DFT results

Q: What does r2SCAN+rVV10 give for CoMnPt₂ (No. 119)?
A: The volume is 14 Å³/atom.

Task: estimate the PBEsol+D3(BJ) result for frankdicksonite (BaF₂) (under an applied pressure of 10 GPa).
Answer: volume 17 Å³/atom
Measurements on BaF2 (Fm-3m) at ambient pressure find a volume of 19.86 Å³/atom (diffraction).

Task: estimate the DFT (PBEsol) result for P₃Sn (No. 166).
Answer: volume 20 Å³/atom
Experiment gives it a volume of 20.65 Å³/atom (diffraction).

Q: What does r2SCAN meta-GGA give for Co₃O₆Pr (No. 8)?
A: The volume is 11 Å³/atom.

Task: estimate the DFT (PBE) result for Al₂C₂Li (No. 164).
Answer: volume 11 Å³/atom

Q: What does DFT (PBE) give for AgAs₃Cu₄S₄ (No. 6)?
A: The volume is 20 Å³/atom.

Task: estimate the r2SCAN+rVV10 result for Br₃Cl₃Cs₂ (No. 160).
Answer: volume 33 Å³/atom

Task: estimate the DFT-LDA result for c-AsB.
Answer: volume 13 Å³/atom
In the lab, AsB (F-43m) shows a volume of 13.63 Å³/atom (diffraction).

Q: What does r2SCAN meta-GGA give for Co₃IrS₈ (No. 148)?
A: The volume is 15 Å³/atom.

Q: What does rev-vdW-DF2 give for kotulskite (PdTe) (No. 194) (under an applied pressure of 3 GPa)?
A: The volume is 22 Å³/atom.
Experimentally, PdTe (P63/mmc) at ambient pressure has a volume of 21.17 Å³/atom (diffraction).

Task: estimate the HSEsol result for Cs₂MgSe₂ (No. 72).
Answer: volume 36 Å³/atom

Task: estimate the DFT (PBE) result for MgO₂Zn (No. 187) (+2% strain applied along the [11̄00] axis).
Answer: volume 12 Å³/atom

Q: What does SevenNet-0 (machine-learned potential) give for HfN₃Ta₂ (No. 164)?
A: The volume is 11 Å³/atom.

Q: What does r2SCAN meta-GGA give for F₄Li₂Zn (No. 74)?
A: The volume is 10 Å³/atom.

Task: estimate the r2SCAN+D4 result for B₇CdN₇ (No. 174).
Answer: volume 17 Å³/atom

Task: estimate the DFT (PBE) result for delta-H₂Ti (No. 225).
Answer: volume 7 Å³/atom
When it is measured, the volume is 7.25 Å³/atom (diffraction).

Task: estimate the r2SCAN meta-GGA result for Al₂CaMgNiSi (No. 63).
Answer: volume 18 Å³/atom

Task: estimate the DFT (PBEsol) result for L10 PtZn (under an applied pressure of 5 GPa).
Answer: volume 14 Å³/atom
When PtZn (P4/mmm) at ambient pressure is measured, the volume is 14.40 Å³/atom (diffraction).

Task: estimate the r2SCAN meta-GGA result for NaO₄Pd₂ (No. 166).
Answer: volume 11 Å³/atom

Q: What does DFT-LDA give for WMoCV (P3m1)?
A: The volume is 12 Å³/atom.

Q: What does DFT (PBE) give for O₂Pb (No. 139)?
A: The volume is 16 Å³/atom.
In experiments on O2Pb (P42/mnm), the volume is 13.88 Å³/atom (diffraction).

Task: estimate the DFT-LDA result for stishovite (SiO2) (P42/mnm).
Answer: volume 8 Å³/atom
As measured, it has a volume of 7.77 Å³/atom (diffraction).

Task: estimate the r2SCAN meta-GGA result for TaMn4Co10Ge5 (R-3m).
Answer: volume 12 Å³/atom

Task: estimate the DFT (PBEsol) result for GeSi₃ (No. 156) (biaxial ε∥ = -0.8%, (0001) plane).
Answer: volume 20 Å³/atom